Calculations on Be1 S4 Zn3 (P-43m) with PET-OMat-S+D3(BJ) (machine-learned potential) yield a bulk modulus B0 of 81 GPa. Calculations on Ag2 Al7 Ca2 Y1 (R-3m) with r2SCAN yield a hyperbolic bandwidth of 0.00 eV and an average interband ε₂ between 800 and 2500 nm of 34. With r²SCAN with HSE06 band edges, we obtain for Cl on O's site in Sr2V2O7 (C2/m) (site 2c at 0 0 0.5) (remark: further charges may be stable) an emission linewidth at room temperature for hole capture by the 0 charge state of 0.66 eV. With PBE, we obtain for full-Heusler Ni2NbGa an enthalpy of formation of -0.35 eV atom⁻¹. Calculations on Zr2ON2 (P1) with r²SCAN shifted to the HSE06 gap yield a n(589 nm) at 49° from the b axis of 2.67, a 589 nm refractive index along an indicatrix axis inclined at 34° to a of 2.71 and a refractive index at 589 nm nearly normal to the ac plane of 2.72. Calculations on Co1 Ru1 Sn4 (I422) with r2SCAN yield a product of resistivity and electron mean free path along the least favourable axis of 26.1 ×10⁻¹⁶ Ω m². With PBEsol ΔSCF, scaled to measurement, we obtain for Ba2 Br2 H5 Na2 Rb1 (I4/mmm) a predicted lowest Ce³⁺ 4f → 5d excitation energy of 3.19 eV. With r2SCAN, we obtain for Sr5Ag5Zn2 (C2/m) (remark: metallic, and in good metals electrons carry most of the heat) a bulk/shear modulus ratio of 2.76, a longitudinal wave velocity of 3.06 km/s, a shear-wave speed cs of 1.51 km/s, an average elastic wave velocity vm of 1.70 km/s, a θ_Debye of 165 K and a minimum lattice contribution to the thermal conductivity of 0.36 W/(m·K). With r²SCAN+D4, we obtain for C3 Y8 (R-3m) a volume per atom of 25.0 Å^3/atom. With r²SCAN+rVV10 shifted to the HSE06 gap, we obtain for Ag2CdSnS4 (I-42m) a n(0) of 2.53, a high-frequency relative permittivity of 6.42, an index of refraction at 589 nm of 2.69, an optical anisotropy Δn in the long-wavelength limit of 0.078, a birefringence value (Δn) at λ = 589 nm of 0.264 and an optical absorption edge at 1 μm⁻¹ (direct transitions only) of 1.33 eV. Calculations on Ba1 O6 Rb2 Se2 (R-3m) with r²SCAN+rVV10 yield an E(VB) − E(VB−1) of 0.41 eV. With HSE06, we obtain for RbNp2S6 (Immm) a calculated band gap of 0.00 eV. With HSE06, we obtain for C1 Ge2 Sn3 (I-4m2) (-2% uniaxial strain along [001]) (remark: without LO-TO splitting) a top zone-centre optical mode of 461 cm^-1. With SG4, we obtain for Cs1 Li2 Rb1 Se2 (P4mm) a lowest zone-center optical phonon frequency (negative if imaginary) of 60.91 cm^-1, an average high-frequency dielectric constant of 4.412, a polarization-averaged long-wavelength refractive index of 2.101 and a birefringence Δn (ne − no) of -0.072. With r2SCAN, we obtain for Al2 Cr1 V8 (C2/m) a 3d-projected local density of states at the Fermi level per eV per vanadium atom of 0.70, a 3d-projected local density of states at the Fermi level per eV per chromium atom of 0.44 and a 3p-projected local density of states at the Fermi level per eV per aluminum atom of 0.13. With r²SCAN+rVV10, we obtain for TlOsBr6 (C2/c) a volume per atom of 30.4 Å^3/atom.